| crystal | space group | system | method | remark | formation enthalpy [eV atom⁻¹] | experiment |
|---|---|---|---|---|---|---|
| potassium copper rhodium fluoride (K2CuRh3F12) | C2/m, #12 | - | r2SCAN | - | -2.03 | - |
| Mo4TiSe8Te2 | P3m1, #156 | - | vdW-DF-C09 | doubtful: it includes the strain energy of another functional's geometry | -0.54 | - |
| YbAgSn intermetallic | P-6m2, #187 | - | r2SCAN | - | -0.58 | - |
| lanthanum lead germanide (La8Pb5Ge) | I-4, #82 | - | r2SCAN | - | -0.86 | - |
| iron oxide (FeO) | I-4m2, #119 | - | r²SCAN+U | - | -1.37 | FeO (Fm-3m): formation enthalpy -272 kJ/mol (powder, tabulated thermochemical value) |
| RbAgMnCl4 | P21/m | - | r²SCAN+U+rVV10 | - | -1.48 | - |
| Ta2Ni2Be15 intermetallic | R-3m, #166 | - | r2SCAN | - | -0.27 | - |
| potassium strontium rhenium hydride (KSrReH9) | Pnma, #62 | - | r2SCAN | - | -0.32 | - |
| Ti7Rh10Ga3 intermetallic | Cm, #8 | - | r2SCAN | - | -0.85 | - |
| VTeI | I-4m2 | - | r2SCAN | - | -0.62 | - |
| Rh3Ga intermetallic | I4/mmm, #139 | - | r2SCAN | - | -0.35 | - |
| β-KBH4 | - | - | r2SCAN | - | -0.46 | KBH4 (Fm-3m): formation enthalpy -227.4 kJ/mol (298 K) |
| calcium nickel platinum nitride (Ca2NiPtN) | P4/mmm, #123 | - | HSE06 | - | -0.65 | - |
| BaPtAg2 intermetallic | R3m, #160 | - | r2SCAN | - | -0.36 | - |
| CaCu4Au intermetallic | F-43m, #216 | - | r2SCAN | - | -0.21 | - |
| Cu2Cd0.25Co0.75SnS4 | I-42m, #121 | substitutionally disordered alloy | r2SCAN | - | -0.48 | - |
| BSiPN4 | R3, #146 | - | PBEsol | - | -0.91 | - |
| zirconium scandium gallium oxide (Zr6ScGa2O3) | C2/m, #12 | - | MACE-MPA-0 (machine-learned potential) | - | -1.38 | - |
| HfZn2Ga intermetallic | P4/mmm, #123 | - | r²SCAN+rVV10 | - | -0.40 | - |
| rhenium chloride (ReCl3) | R-3m, #166 | - | r2SCAN | - | -0.88 | formation enthalpy -263.8 kJ/mol (298 K) |
| Pt3Mg intermetallic | Pm-3m, #221 | - | PBEsol | - | -0.57 | formation enthalpy -178 kJ/mol (at 298 K, by solution calorimetry) |
| Mo7Ag intermetallic | P4/mmm, #123 | - | PBEsol | - | 0.24 | - |
| TiV7 intermetallic | R-3m, #166 | - | r2SCAN | - | 0.02 | - |
| Ca12Au6Al intermetallic | Im-3, #204 | - | r2SCAN | - | -0.55 | - |